{"formula": "tetragonal bismuth cobaltite", "sg": "P4mm", "xc": "DFT-HSE06", "calculated band gap [eV]": 2.87, "experimental value": "band gap = 1.7 eV (tetragonal perovskite, powder, soft X-ray emission and absorption)"}
{"formula": "hexagonal C6O3N6", "sg": "P63/m", "xc": "DFT-HSE06", "calculated band gap [eV]": 3.55}
{"formula": "triclinic C6H3I2NSe3", "sg": "P-1", "case": "+1.5% [010] uniaxial strain", "xc": "HSE06+D3", "calculated band gap [eV]": 0.99}
{"formula": "Na2Cr2O7", "sg": "P-1", "xc": "DFT-HSE06", "calculated band gap [eV]": 4.03}
{"formula": "monoclinic Na2CrF8", "sg": "C2/m", "xc": "DFT-HSE06", "calculated band gap [eV]": 2.36}
{"formula": "zinc blende ZnS", "case": "-2% [001] uniaxial strain", "xc": "SCAN+rVV10", "calculated band gap [eV]": 2.66, "experimental value": "unstrained ZnS (sphalerite, F-43m): band gap = 3.6 eV"}
{"formula": "monoclinic Tl3CdPu2S6", "sg": "C2/m", "xc": "r2SCAN+rVV10", "calculated band gap [eV]": 0.10}
{"formula": "trigonal CsCdInCl6", "sg": "P312", "xc": "DFT-r2SCAN", "calculated band gap [eV]": 4.31}
{"formula": "tetragonal HgAg2SiS4", "sg": "I-42m", "xc": "DFT-HSE06", "calculated band gap [eV]": 1.55}
{"formula": "ScMg3Cu4", "sg": "P4/mmm", "xc": "DFT-r2SCAN", "calculated band gap [eV]": 0.00}
{"formula": "hexagonal Fr5Pt3N3", "sg": "P-62m", "xc": "DFT-HSE06", "calculated band gap [eV]": 0.00}
{"formula": "hexagonal Sc3AuIn2Al3", "sg": "P-62m", "xc": "DFT-HSE06", "calculated band gap [eV]": 0.00}
{"formula": "monoclinic Y2Co2GeSiC", "sg": "Cm", "xc": "DFT-HSE06", "calculated band gap [eV]": 0.00}
{"formula": "trigonal CsW3Br3Cl4", "sg": "P-31c", "xc": "DFT-HSE06", "calculated band gap [eV]": 4.19}
{"formula": "tetragonal HfNb2CN2", "sg": "I4mm", "xc": "DFT-r2SCAN", "calculated band gap [eV]": 0.00}
{"formula": "hexagonal Y3IrAu2Zn3", "sg": "P-62m", "xc": "DFT-r2SCAN", "calculated band gap [eV]": 0.00}